Calculated properties

r2SCAN run on hexagonal diamond Sn (P6₃/mmc, no. 194) finished: mean atomic volume = 35.3 Å³ per atom [experiment: Sn (I41/amd): volume 27.05 Å³/atom (diffraction)]
r2SCAN run on tetragonal SrTa₂O₆ (P4/mmm, no. 123) finished: theoretical density = 7.35 g/cm³, E_hull (compound itself excluded from the hull) = 26 meV/atom, E_coh per atom = 7.13 eV per atom
PET-OMat-S (machine-learned potential) run on ZrWN (P3m1) (remark: without LO-TO splitting) finished: highest Γ-point phonon frequency = 546 cm-1
r2SCAN run on monoclinic Na₂LiB₃O₆ (C2/c, no. 15) finished: net magnetic moment μ = 0.00 μB/atom